PBEsol predicts that Ni3In (P63/mmc) (spins ferromagnetic) has a formation energy of -0.10 eV per atom. Experimentally, Ni3In (P63/mmc) has a formation enthalpy of -47.1 kJ/mol (at 298 K).
r2SCAN predicts that nickel beryllide (NiBe) (Pm3̄m, cubic) has a formation energy of -0.46 eV per atom.
GAM predicts that Ag2O (Imma) (remark: doubtful: it relaxed to a cell whose proportions differ from the given one's by over 8%) has a formation energy of 0.02 eV per atom. In the lab, Ag2O (cubic, Pn-3m) shows a formation enthalpy of -31 kJ/mol (298 K).
r2SCAN gives TiNbCo4 (R3m) (remark: doubtful) a formation energy of -0.15 eV per atom.
r2SCAN predicts that Ti₆PtSn (Pm3̄, cubic) has a formation energy of -0.49 eV per atom.
MACE-MPA-0 (machine-learned potential) predicts that YMn₂P₂ (I4/mmm, tetragonal) has a formation energy of -1.00 eV per atom.
PBEsol predicts that Ti2MoCu (Fm-3m) has a formation energy of -0.12 eV per atom.
r2SCAN predicts that hexagonal tungsten carbide has a formation energy of -0.18 eV per atom. Measurements on it find a formation enthalpy of -40.1 kJ/mol, or -0.208 eV per atom (at 298 K, by combustion calorimetry).